First-principles data

CuBe (Cmcm) was studied in isotropic Eliashberg theory in PBEsol, where its superconducting temperature by isotropic Eliashberg theory equals 0.0 K.
HfZr$_{3}$N$_{4}$ (P4/mmm) was studied in GGA-PBEsol, where its volume equals 11.7 Å³/atom.
WNb (Pm-3m) was studied in PW91 (remark: doubtful), where its mean Fermi velocity equals 7.920 10⁵ m/s.
TaNbB$_{2}$ (Cc) was studied in GGA-PBE (remark: doubtful: it includes the strain energy of another functional's geometry), where its formation energy equals -0.80 eV/atom.
Sc$_{3}$OsC$_{4}$ (Immm) was studied in r²SCAN, where its width of the clear window above the lowest plasmon equals 0.00 eV, its width of the hyperbolic range of photon energy equals 0.34 eV, its chroma C* equals 3, its lightness L* equals 73, its redness a* equals 1 and its yellowness b* equals 2.
Within r2SCAN+rVV10, BiZnO$_{2}$I (Amm2) is found to have a density of 7.40 g/cm³ and a cohesive energy of 3.48 eV/atom.
rhombohedral Bi$_{2}$Se$_{3}$ (R$\bar{3}$m) was studied in GGA-PBEsol, where its density equals 7.69 g/cm³. When it is measured, the density is 7.66 g/cm³ (rhombohedral, 293 K).
Within HSE, BiCuSCl$_{2}$ (Cmcm) is found to have a calculated least direct gap of 1.64 eV. When it is measured, the band gap is 1.44 eV (polycrystal, optical transmission).